Simulation summary

formula  space group  case  method  remark  result  measured
Cr4Sb2P3  P21/m  -  r2SCAN+rVV10  -  largest atomic magnetic moment 3.22 μ_B; magnetization 0.00 T; unsigned degree of spin polarisation at E_F 0.00 %; min(E_non-FM) − E_FM -68 meV per magnetic atom  -
Al5AsSb4  I-4  -  GGA-PBEsol  -  E_form -0.17 eV/atom  -
BaSiSe3(011) surface  Pnma  -  r²SCAN  may be polar  specific surface energy 0.52 J/m²  -
Ag3Au  I4/mmm  -  r²SCAN  -  Drude plasma energy ħΩ_p 8.46 eV; Fermi velocity v_F (rms) 13.7 ×10⁵ m/s; ρ_0 × λ 9.55 ×10⁻¹⁶ Ω m²; ω_p,min 8.37 eV; ω_p,max 8.65 eV; ρ × λ (best axis) 9.05 ×10⁻¹⁶ Ω m²  -
VNi4P16  C2/c  -  r²SCAN  -  mean V Bader volume 9.2 Å³; mean Ni Bader volume 10.5 Å³; mean P Bader volume 15.5 Å³  -
Zn3GeP2Se2  P-4m2  temperature: 300  HSE  -  c-axis lattice thermal conductivity at 300 K from the Boltzmann transport equation with HSE06 12.84 W m-1 K-1  -
CsCl-type CoSi  Pm-3m  -1.5% biaxial strain in the (001) plane  GGA-PBEsol  without LO-TO splitting  maximum zone-center phonon frequency (no LO-TO splitting) 286 cm-1  unstrained CoSi (P213): highest zone-centre phonon 420 cm⁻¹ (single crystal, infrared reflectivity)
SrSb4O6Br2  I4/mmm  -  HSE06+D3  -  calculated band gap E_g 1.11 eV  -